Q: What does DFT (r2SCAN) give for CsCl-type CoAl (under uniaxial strain of -1% in the [001] direction)?
A: The calculated band gap is 0.0 eV.
In the lab, unstrained CoAl (Pm-3m) shows a band gap of 0 eV (metallic, no gap).

Q: What does PBE0 give for quartz (SiO2) (P3121, no. 152)?
A: The calculated band gap is 8.3 eV.
Experimentally, it has a band gap of 9.0 eV (quartz, approximate).

Q: What does GW (G0W0@PBEsol) give for NiAs-type BaO (P63/mmc) (+1% biaxial strain in the (0001) plane, other dimensions held)?
A: The calculated band gap is 3.6 eV.
Experimentally, unstrained BaO (rocksalt, Fm-3m) has a band gap of 4.0 eV.

Task: estimate the HSE06@PBE result for orthorhombic Ga2BP3 (Imm2, no. 44) ((001) in-plane biaxial strain of -3%).
Answer: calculated band gap 1.2 eV

Q: What does DFT (r2SCAN) give for tetragonal Ba3RhH5 (I4/mcm, no. 140)?
A: The calculated band gap is 0.3 eV.

Q: What does hybrid DFT (HSE06) give for rock-salt SrTe (Fm-3m) (at 2 GPa)?
A: The calculated band gap is 2.2 eV.
Experimentally, SrTe (Fm-3m) at ambient pressure has a smallest direct gap of 3.6 eV (optical spectroscopy).

Task: estimate the DFT-PBE result for cubic Li3Sb (Fm-3m, no. 225).
Answer: calculated band gap 0.7 eV
Measurements on it find a band gap of 1.25 eV (β).

Task: estimate the DFT (r2SCAN) result for rocksalt PuP.
Answer: calculated band gap 0.0 eV
Experiment gives PuP (Fm-3m) a band gap of 0 eV (a metal, no gap).

Q: What does hybrid DFT (HSE06) give for a sheet of SnBiSbSe4 (R3m) (1 layer)?
A: The calculated band gap is 0.8 eV.

Q: What does r²SCAN+rVV10 give for a nanosheet of triclinic MoTe4Br (P-1, no. 2) (2-layer stack)?
A: The calculated band gap is 1.2 eV.

Q: What does HSE06 with spin-orbit coupling give for ThCr2Si2-type BaZn2As2?
A: The calculated band gap is 0.2 eV.
Measurements on it find a band gap of 0.23 eV (tetragonal ThCr2Si2-type (beta), ceramic, four-probe dc conductivity).

Q: What does DFT-PBE give for HfV2 (P63/mmc)?
A: The calculated band gap is 0.0 eV.
When HfV2 (C15 Laves (MgCu2 type), Fd-3m) is measured, the band gap is 0 eV (a metal, no gap).

Q: What does HSEsol give for orthorhombic K2NaTlAs2 (Ibam, no. 72)?
A: The calculated band gap is 0.9 eV.

Task: estimate the DFT-PBE result for LaNiBe3 (I4mm).
Answer: calculated band gap 0.0 eV

Q: What does DFT (r2SCAN) give for rhombohedral In5N2As3 (R3m, no. 160)?
A: The calculated band gap is 0.0 eV.

Q: What does HSEsol give for PbBrF (P4/nmm)?
A: The calculated band gap is 3.4 eV.